DFT results

Q: What does a learned potential, which relaxed it where DFT didn't give for BaInN (C2/m)?
A: The MLIP-relaxed volume is 25.70 A^3/atom, the formation energy of the structure optimised solely with a machine-learnt potential is -0.466 eV atom⁻¹ and the energy above hull after MLIP-only relaxation is 78 meV atom⁻¹.

Task: estimate the HSE result for MgAl2S4 (magnesium thioaluminate) (No. 31).
Answer: calculated lowest direct bandgap 4.27 eV
In the lab, MgAl2S4 (Pnma) shows a band gap of 4.14 eV (single crystal, 300 K, optical energy gap).